crystal, space group, system, functional, remark, theoretical band gap [eV], lab value
orthorhombic Ba3Er2P4S16, Pbcn, on the r2SCAN structure, r2SCAN0, 4f levels left out, 4.35, -
AgPaSiO5, C2/c, -, r²SCAN, -, 2.86, -
monoclinic RbNaTl2Cl4, P2/m, -, HSE, -, 3.96, -
MgIn2HfO6, R-3, "-1.5% uniaxial strain along [1-100], other dimensions held", HSE, -, 4.30, -
CdZn3S3Se, Cm, on the lattice of MgZn3S3Se, HSE, -, 2.74, -
orthorhombic YPdSb, Pnma, -, HSE, -, 0.00, -
monoclinic KGa2VO6, C2/c, -, HSE, -, 4.58, -
monoclinic Mg2Ag3Ga, P2/m, -, r²SCAN, -, 0.00, -
Cu7Ge, Fm-3m, +0.75% shear strain between [110] and [001], WC, -, 0.00, -
rhombohedral BiNi2TiO6, R3, -, r2SCAN+U+rVV10, -, 0.24, -
tetragonal sodium monoxide, P4_2/mnm, -, HSE, -, 2.37, -
Ba6Sn2OS, Fm-3m, -, r2SCAN+rVV10, -, 0.00, -
orthorhombic Ge5Si4C, Imm2, "+1% biaxial strain in the (001) plane, other dimensions held", r²SCAN, -, 0.00, -
monoclinic barium metaniobate, C2/m, -, HSE, -, 5.00, "BaNb2O6 (C2221): band gap 3.84 eV (powder, diffuse reflectance)"
trigonal MgZn2O3, P-3m1, -, r²SCAN, -, 2.62, "MgZn2O3 (alloy, P63mc): band gap 3.99 eV (film, optical transmission)"
tetragonal Cs4OCl2, I4/mmm, -, WC, -, 0.78, -
orthorhombic Ba4Sr7GaSb9, Iba2, -, HSE, -, 1.27, -
triclinic Fe2As2TeSe, P-1, -, MS-B86bl, -, 0.84, -
Sm4SbSe3, I4/mmm, "-3% biaxial strain in the (001) plane, other dimensions held", HISS, -, 0.00, -
rhombohedral Y3InO6, R-3, -, GW (G0W0 from r2SCAN), -, 5.71, "Y1.5In0.5O3 (alloy, Ia-3): band gap 4.7 eV (film, UV-vis transmission)"
rhombohedral Ga4AlPAs4, R3m, -, GGA-PBEsol, -, 0.70, -
Hf0.625Mo0.375O2, P2_1/c, substitutionally disordered alloy, HSE, -, 2.48, -
hexagonal scandium monobismuthide, P6_3/mmc, -, HSE, -, 0.00, -
tetragonal VNb2CN2, I4/mmm, -, HSE, -, 0.00, -